First-principles data

C10H22MgN4O16P4 (space group P-1); rVV10; unit-cell parameter a: 7.257 Å; b-axis length: 8.588 Å; c-axis lattice parameter: 9.581 Å; theoretical density: 1.899 g/cm3; average nearest-neighbor distance ⟨dNN⟩: 1.187 Å; shortest O nearest-neighbour distance: 0.979 Å
trigonal InSnVBr6 (space group #149), Se(Br), 1 in 18; r2SCAN meta-GGA; unit-cell parameter a: 7.125 Å; c-axis lattice parameter: 6.898 Å; average distance from the dopant site to its nearest neighbor: 2.338 Å; atomic volume change ΔΩ/Ω0: -1.048 %
orthorhombic Co2PtCu2 (space group #71); r2SCAN meta-GGA; unit-cell parameter a: 2.630 Å; b-axis length: 3.580 Å; c-axis lattice parameter: 12.89 Å; theoretical density: 12.04 g/cm3; average nearest-neighbor distance ⟨dNN⟩: 2.475 Å; shortest interatomic distance d_min: 2.444 Å
Sc2Pt8P (space group P4/mmm); r2SCAN meta-GGA; unit-cell parameter a: 3.959 Å; c-axis lattice parameter: 10.99 Å; theoretical density: 16.20 g/cm3; average nearest-neighbor distance ⟨dNN⟩: 2.641 Å; shortest Sc nearest-neighbour distance: 2.800 Å; maximum first-shell Sc–neighbour separation r_max: 2.845 Å
orthorhombic In2AlBAs4 (space group #38), +1.5% biaxial strain in the (001) plane; r2SCAN meta-GGA; unit-cell parameter a: 4.051 Å; b-axis length: 8.095 Å; c-axis lattice parameter: 11.40 Å; theoretical density: 5.039 g/cm3; average nearest-neighbor distance ⟨dNN⟩: 2.344 Å; shortest B nearest-neighbour distance: 2.157 Å
monoclinic Cd3HgS2Te2 (space group #6); HSE06 hybrid DFT; unit-cell parameter a: 7.618 Å; b-axis length: 4.405 Å; c-axis lattice parameter: 7.648 Å; theoretical density: 5.879 g/cm3; average nearest-neighbor distance ⟨dNN⟩: 2.630 Å; cell angle beta (conventional cell): 109.4 deg
α-Al2O3 (space group R-3c); DFT-LDA; unit-cell parameter a: 4.729 Å; c-axis lattice parameter: 12.892 Å [experiment: a = 4.75, c = 12.97 Å (corundum, hexagonal axes)]
bcc Fe (space group Im-3m); AM05; unit-cell parameter a: 2.786 Å [experiment: a = 2.866 Å (α, cI2, 298 K)]
monoclinic NaBa2Cu3S5 (space group #12); BEEF-vdW; unit-cell parameter a: 16.702 Å; b-axis length: 5.618 Å; c-axis lattice parameter: 10.475 Å; beta: 98.46 deg
Ca3In12Sn (space group P4/mmm), Mg substituting for In (site 3 of 5), 1 in 24; r2SCAN meta-GGA; unit-cell parameter a: 4.675 Å; c-axis lattice parameter: 18.99 Å; average nearest-neighbor distance at the 12-coordinate dopant site: 3.271 Å; atomic volume change ΔΩ/Ω0: -0.426 %
tetragonal Na2Ti2Sb2O (space group #139); RPBE; unit-cell parameter a: 4.205 Å; c-axis lattice parameter: 17.021 Å [experiment: a = 4.144, c = 16.561 Å]
MgBeSi2P4 (space group I-4); r2SCAN meta-GGA; unit-cell parameter a: 5.368 Å; c-axis lattice parameter: 10.42 Å; theoretical density: 2.360 g/cm3; average nearest-neighbor distance ⟨dNN⟩: 2.269 Å